formula & symmetry & case & method & remark & result & observed \\
\hline
ScInS$_3$ & P2$_1$/m & - & r²SCAN+rVV10 and r²SCAN & - & centre of the most intense infrared absorption band 246 cm⁻¹; intensity of the strongest infrared line 763 km/mol; total infrared intensity 2708 km/mol; highest polar longitudinal optical phonon frequency 416 cm⁻¹ & - \\
C$_{10}$H$_8$N$_2$S & P-1 & at 1.5 GPa & MACE-MPA-0+D3(BJ) (machine-learned potential) & doubtful: it relaxed to a cell whose proportions differ from the given one's by over 8% & V/N 9.8 Å3/atom & C10H8N2S (P-1) at ambient pressure: volume = 10.49 Å³/atom (120 K, diffraction) \\
Cs$_2$NaFeF$_6$ & Fm-3m & - & r²SCAN+U & - & E$_{hull}$ 0.0 meV per atom; theoretical density 4.59 g/cm^3 & - \\
Fe$_4$Pt$_5$Ga & P4/mmm & - & r²SCAN & - & Bader volume averaged over Fe sites 10.2 Å³; Bader volume averaged over Pt sites 17.9 Å³; Bader volume averaged over Ga sites 10.3 Å³ & - \\
C$_5$H$_4$MnN$_2$O$_5$ & P2$_1$ & - & r²SCAN+rVV10 & - & T$_{CW}$ -28 K & - \\
Hf$_6$Ni$_2$N & C2/m & - & r²SCAN & - & magnitude of e²qQ/h at the N site 0.224 MHz; N NQR frequency ν$_{NQR}$ (highest line) 0.181 MHz & - \\
Bi4Ge3O12 & I-43d & interstitial Ge & DD-RSH-CAM & - & transition level ε(4+/2+) measured from the VBM 3.14 eV; transition level ε(4+/2+) measured down from the CBM 2.95 eV; transition level ε(2+/0) measured from the VBM 3.58 eV; transition level ε(2+/0) measured down from the CBM 2.51 eV; transition level ε(0/2-) measured from the VBM 4.76 eV; transition level ε(0/2-) measured down from the CBM 1.33 eV & - \\
LiGa$_2$AsTe$_2$ & Cmc2$_1$ & - & r²SCAN+rVV10 & - & formation energy from the elements -0.59 eV/atom & - \\
Ca$_3$Ni$_6$IrB$_2$ & R-3m & Ir-193 Mossbauer data & r²SCAN & - & isomeric shift of iridium referred to Ir metal 1.25 mm/s & - \\
ordered Ba$_{0.5}$Ca$_{0.5}$Te & P6$_3$/mmc & - & WC & - & V/N 36.2 Å3/atom & - \\
RbAgPuTe$_2$S & P2$_1$/m & - & r²SCAN+rVV10 & - & first-neighbor distance r(Pu–S) 2.72 Å; first-neighbor distance r(Ag–Te) 2.82 Å; first-neighbor distance r(Rb–S) 3.40 Å & - \\
NaBaLaBr$_6$ & P-31c & - & HSE06 & - & calculated VBM–CBM gap 5.61 eV & - \\